DFT results

crystal, space group, case, lab value, method, remark, result
NbCrIr2, P4/mmm, -, -, r2SCAN, -, average spin moment per Cr atom including induced moments 2.87 μ_B
Ti6WO12, R-3, -, -, vdW-DF-cx, -, calculated Eg 0.00 eV
C6H3Br3O2, No. 19, -, -, r2SCAN+rVV10, -, energy above the convex hull 230 meV atom⁻¹; crystal binding energy relative to isolated atoms 4.74 eV per atom; theoretical density 2.92 g/cm^3
WO3, Pbcm, electrons, -, r2SCAN + SOC, -, 300 K Seebeck coefficient when doped to 1e+18 carriers per cubic centimeter -451 uV/K; 300 K Seebeck coefficient when doped to 1e+19 carriers per cubic centimeter -264 uV/K; 300 K Seebeck coefficient when doped to 1e+20 carriers per cubic centimeter -128 uV/K; 300 K Seebeck coefficient when doped to 1e+21 carriers per cubic centimeter -34 uV/K
CoSb2O4, P42/m, at 600 K, -, r2SCAN+U, -, κL ∥ a (within one 100 nm grain) 1.2 W/(m·K); lattice thermal conductivity κL of an individual 100 nm crystallite along the b axis 1.2 W/(m·K); lattice thermal conductivity along the c axis within a single 100 nm grain 1.5 W/(m·K)
YTh2B6C3, No. 191, -, -, r2SCAN, -, B–C nearest-neighbor distance 1.49 Å; Y–B nearest-neighbor distance 2.61 Å; Th–C nearest-neighbor distance 2.67 Å
rubidium indium phosphide (RbInP), No. 12, -, -, WC, -, calculated smallest direct gap 0.922 eV
Sr2Zn3Ga intermetallic, No. 8, -, -, r2SCAN, -, volume-normalized absorption cross section of a small nanosphere in water (400–700 nm) 21 μm²/μm³; volume-normalized absorption cross section of a small nanosphere in water (700–1350 nm) 5.2 μm²/μm³
Zr4As3P, P-3m1, -, -, r2SCAN, -, bulk modulus 130 GPa
Ag2SiTe3, No. 14, -, -, r2SCAN+rVV10, -, energy above the convex hull 15 meV atom⁻¹; crystal binding energy relative to isolated atoms 3.18 eV per atom; theoretical density 6.05 g/cm^3; ΔHf (incl. SOC) -0.062 eV per atom
SrTi3Bi4 intermetallic, No. 69, -, -, r2SCAN+rVV10, -, lightness (L*) 75; CIE 1976 a* coordinate 3; CIELAB b* 5; C* 6
Mg2Pd5Ag2Au3 intermetallic, No. 12, -, -, vdW-DF-C09, -, calculated Eg 0.00 eV
MgReF6, R-3, at 10 GPa, -, r2SCAN, -, net magnetic moment μ 0.38 μB per atom
amorphous GeSbSeS (atomic ratio Ge:Sb:Se:S = 12:26:13:49), -, -, -, r2SCAN+rVV10, a learned potential made the glass, electronic dielectric constant 6.80; static dielectric constant 15.1
PtAu2Sn4, C2/m, -, -, r2SCAN, -, bare intraband plasma frequency ħω_p 6.13 eV; minimum unscreened plasma energy over polarizations 5.33 eV; energy of the lowest plasmon mode 13.04 eV; LSPR quality factor −ε′/ε″ (λ = 633 nm) 0.40; percentage of solar radiation absorbed by an opaque slab 30 %; T_vis of a 10 nm film 17 %
VPt2, Cmcm, -, VPt2 (Immm): formation enthalpy -111.6 kJ/mol (direct synthesis calorimetry at 1473 K), MACE-MPA-0 (machine-learned potential), -, heat of formation -0.50 eV per atom